* ZrMoS4 (P-6m2), neutral S-on-Mo antisite, pure-element reservoirs, 24-atom supercell: optB88-vdW formation energy E_f 4.61 eV
* PdZn (P2_13): PBE density 9.58 g/cc, cohesive energy of the solid 2.88 eV atom⁻¹, density of states at the Fermi level 0.44 per eV per atom
* La2MgHfO6 (I4/m): PBE density 7.22 g/cc, E_hull (compound itself excluded from the hull) 61 meV/atom, cohesive energy of the solid 6.78 eV atom⁻¹
* La2Yb2Sb3 (I-4): r2SCAN E_form -1.29 eV atom⁻¹
* Ra2CuCd (R3m): r2SCAN Allen-Dynes logarithmic average frequency ωln calculated with the r2SCAN functional 5.7 meV, electron–phonon coupling constant times mean square phonon energy in r2SCAN 19 meV²
* CaThTcH6 (F-43m): r2SCAN E_form -0.52 eV atom⁻¹
* Th(PO2Cl2)(PO4) (P2_1/c): r2SCAN+rVV10 density 4.21 g/cc, E_hull (compound itself excluded from the hull) 34 meV/atom, cohesive energy of the solid 5.68 eV atom⁻¹
* 1T-SnSSe, two-dimensional structure, layer count 2: r2SCAN+D3(BJ) cleavage energy Ecl 0.30 J m⁻²
* α-samarium(III) sulfide (Pnma): PBE (remark: 4f moments left out) net magnetic moment μ 0.00 μB/atom
* Ba defect in Al9Ga12In15N36 (layer thickness 10 nm): HSE06 multiphonon and radiative capture coefficients in Shockley-Read-Hall statistics log₁₀ of the SRH-limited carrier lifetime -7.88 s
* TiSnSe4 (C2/m), two-dimensional structure, layer count 2: LDA cleavage energy Ecl 0.22 J m⁻²
* Cs2PuF6 (P-3m1): r2SCAN density 5.56 g/cc, E_hull (compound itself excluded from the hull) -23 meV/atom, cohesive energy of the solid 4.65 eV atom⁻¹
* LiCaCd (Pnma), wavelength: 350, thickness: 10: PBEsol, for the best-conducting or the mean polarisation (remark: above a zero of ε1 at 3.44 eV that is too damped to count) Epl of the lowest plasmon mode (best-conducting or average polarization) 8.23 eV
* Li2FeN2 (Ibam), double counting: following, kelvin: 600: PBEsol+DMFT at 600 K, paramagnetic theoretical paramagnetic-phase band gap from dynamical mean-field theory 0.0 eV, effective mass enhancement from dynamical mean-field theory 2.2, DMFT electronic specific heat coefficient per formula unit 14.1 mJ/(mol K²), largest PM-state long-lived site magnetic moment along one axis calculated with DMFT 1.2 μB, max. local √⟨m_z²⟩ (DMFT) 2.15 μB
* AgPdSn2 (P-3m1): PBEsol volume per atom 21.0 Å3/atom
* Ta3Ge2Si4 (C2): PBE lattice parameter along the a axis 4.875 Å, b lattice parameter 8.442 Å, unit-cell edge length c 6.665 Å, density 9.693 g/cc, average nearest-neighbor distance 2.599 Å, lattice angle β of the conventional cell 90.10 degrees
* Pt2ZnGa3 (P-4m2): r2SCAN density 10.61 g/cc, cohesive energy of the solid 4.14 eV atom⁻¹, density of states at the Fermi level 0.347 per eV per atom
* NaSi2 (P4_132), (001) surface, thickness t = 8.0 Å: PBEsol average nearest-neighbor distance 2.570 Å, film thickness measured between the outermost atomic centers 7.683 Å, shortest interatomic distance 2.364 Å
* TlCu4Ga3Cl16 (C222): HSE06 theoretical Eg (with SOC) 1.73 eV
* CaSnSiO5 (C2/c): HSE06 theoretical minimum direct energy gap 5.51 eV
* Si: silicon with 2 O and 1 Si added, structure b895a3: PBEsol E − E_start -0.43 eV
* zinc-blende CdSe (F-43m), -1.6% uniaxial strain along [001]: bond-order (force field) volume per atom 27.5 Å3/atom; vs observed: unstrained CdSe (P63mc): volume 28.05 Å³/atom (diffraction)
* orthorhombic silicon diphosphide (Pnma): r2SCAN volume per atom 21.5 Å3/atom; vs observed: SiP2 (Pa-3): volume 15.36 Å³/atom (diffraction)
* MnBr3 (R3): r2SCAN+U+rVV10 E_form -0.86 eV atom⁻¹